Calculated properties

[r²SCAN] SnYbLi2 (No. 225): bulk modulus = 39 GPa
[PBEsol] Sn2HfSr3O9 (No. 123): electron effective mass = 0.27 m_e
[SCAN] wurtzite CdTe: energy relative to the zinc blende structure = 4.18 meV/atom
[r²SCAN] Be2TlF5 (No. 150): magnetic moment = 0.00 μB/atom
[r2SCAN+rVV10 with independent particles and HSE06's gap] RbKSe2 (P-62m), gap: HSE06, wavelength: 480, thickness: 500: electronic permittivity by independent particles = 3.55
[PBE+D3(BJ)] TiSSe (P63mc), sheet, 1 layer: cleavage energy = 0.48 J/m2
[r²SCAN] Al2Ce (No. 191): largest atomic moment = 0.87 μB, magnetisation = 0.00 T, size of the spin polarisation at Fermi level = 0.0 %, lead of parallel spins over the best other order = -5 meV per magnetic atom [measured: Al2Ce (Fd-3m): ordered moment 0.63 μB (for Ce, average ordered moment, modulated structure)]
[PBE] BN, silicon-on-nitrogen substitution in a sheet, 1 in 16 (remark: doubtful: it includes the strain energy of another functional's geometry): substitution energy = 7.57 eV
[r2SCAN+rVV10] (111)-oriented Bi3Ba surface (No. 221): surface energy = 0.54 J/m2
[r²SCAN] Pt5ScGe (No. 123): bulk modulus = 210 GPa
[LDA] Zn4S3Se (P3m1): lattice constant a = 3.791 Å, lattice constant c = 12.47 Å, density = 4.671 g/cm³, mean distance to the nearest neighbour = 2.310 Å, shortest distance between two atoms = 2.291 Å
[HSE06] BeCdTe2 (No. 122): calculated least direct gap = 2.71 eV
[r2SCAN+rVV10] Ge3Ir2Te3 (No. 148): formation energy = -0.36 eV/atom
[r²SCAN] Zr2CaKF11 (No. 71): density = 3.41 g/cm³, cohesive energy = 5.57 eV/atom
[MACE-MPA-0 (machine-learned potential)] InGaN2 (R3m): volume = 13.8 Å³/atom
[mBJ] PtHfS4 (No. 10): calculated smallest direct gap = 1.501 eV
[r²SCAN] Sr3Ge2O7 (No. 139), no spin: shear modulus = 96 GPa, Young's modulus = 237 GPa
[r²SCAN] Na3AsF6 (C2/m): density = 3.00 g/cm³, energy above competing phases = 31 meV/atom, cohesive energy = 3.80 eV/atom
[PBEsol] AuHf2 (No. 139), +1.6% biaxial strain in the (001) plane: calculated band gap = 0.00 eV
[r2SCAN+rVV10] YPbCl5 (No. 194): density = 4.36 g/cm³, energy above competing phases = 125 meV/atom, cohesive energy = 4.04 eV/atom
[PBE] ZrGeTe (No. 129): volume = 22.9 Å³/atom [measured: volume 21.42 Å³/atom (diffraction)]
[vdW-DF3-opt2] SbSiTe3 (No. 148): density = 5.55 g/cm³, energy above competing phases = -33 meV/atom
[PBE] NbRb3Se4 (No. 114): density = 3.63 g/cm³, energy above competing phases = -164 meV/atom, cohesive energy = 3.60 eV/atom
[r2SCAN+rVV10] NbTaCl8 (No. 5): formation energy = -1.63 eV/atom
[PBE+SOC] KI (Fm-3m): volume = 45.9 Å³/atom [measured: volume 44.09 Å³/atom (diffraction)]
[PBEsol] SiC (No. 156), +1.5% biaxial strain in the (0001) plane: lattice constant a = 3.127 Å, lattice constant c = 7.806 Å, density = 3.021 g/cm³, mean distance to the nearest neighbour = 1.805 Å, shortest distance from C to its first shell of neighbours = 1.611 Å, longest distance from C to its first shell of neighbours = 1.911 Å [measured: unstrained SiC (α, P63mc): density 3.2 g/cm³ (ceramic, sintered)]
[PBEsol] TiN gate on the HfO2/SiO2 dielectric bilayer (2.4 nm/0.7 nm) with 1 cap-plane scandium, 4 contact-plane tungsten and 2 second-plane oxygen atoms: work of separation = 4.46 J/m²
[HSEsol] Cu2BiTeBr3 (No. 156): magnetic moment = 0.00 μB/atom
[PBE+D3(BJ)] Hf3Zr2S10 (C2/m), sheet, 1 layer: cleavage energy = 0.40 J/m2
[PBEsol] CoFe (Pm-3m), (110) surface, 3.9 Å film (remark: doubtful: the cells may differ in a second way, such as a distortion that only some of them made, so their differences needn't come from the stated change): surface energy = 2.71 J/m2
[r2SCAN+rVV10] In2ZrS4Br2 (C2/m): formation energy = -1.13 eV/atom
[PBEsol] NbSiC2 (No. 156): bulk modulus = 200 GPa